Computed values

At the hybrid DFT (HSE06) level, MgCd3Hg2S6 in P3m1 (-0.8% axial strain in the [11-20] direction) shows a lowest optical phonon frequency at Γ (imaginary shown as negative) of 23.51 1/cm.

According to DFT (r2SCAN), WPd4 in I4/m has a Fermi-level DOS including spin-orbit effects of 0.77 per eV per atom.

At the rVV10 level, Pt5S3Se5Te2 in P3m1 (-1% isotropic strain within the (0001) plane) shows a lowest optical phonon frequency at Γ (imaginary shown as negative) of 13.15 1/cm.

In the lab, B4C (rhombohedral, R-3m) shows a density of 2.5 g/cm³ and a cohesive energy of 6.36 eV per atom (atomization energy from thermochemical data at 298 K). At the DFT (r2SCAN) level, B4C in Cm shows a mass density of 2.54 g/cm³, a signed distance to the hull of all other phases (positive above) of -42 meV per atom and an energy of cohesion of 6.60 eV per atom.

When WSi2 (I4/mmm) is measured, the highest zone-centre phonon is 450 cm⁻¹ (film, Raman scattering). According to PET-MAD-S 1.6 (machine-learned potential), hexagonal tungsten silicide (uniaxial [11-20] strain of +1.6%, laterally clamped) (remark: without LO-TO splitting) has a maximum zone-center phonon frequency (no LO-TO splitting) of 427 1/cm.

According to DFT (LDA), PdCuIn2 in P-3m1 has an average volume per atom of 19 Å3/atom.

At the DFT (r2SCAN) level, GdLuO3 in Pnma shows a dν/dP of the highest-wavenumber mode of 4.2 cm-1/GPa, a Gruneisen parameter of the highest phonon mode of 1.03, a minimum phonon Gruneisen parameter with a low-frequency cutoff of 50 cm-1 of -5.3 and a bulk modulus of elasticity of 157 GPa.

In the lab, SiP (Cmc21) shows a band gap of 1.71 eV. At the hybrid DFT (HSE06) level, orthorhombic silicon monophosphide shows a calculated band-gap energy of 2.4 eV.